DFT results

formula; method; incompressibility [GPa]; experiment
sperrylite (As2Pt); SCAN; 162; bulk modulus = 224 GPa (cubic pyrite, powder, synchrotron X-ray diffraction in diamond anvil cell)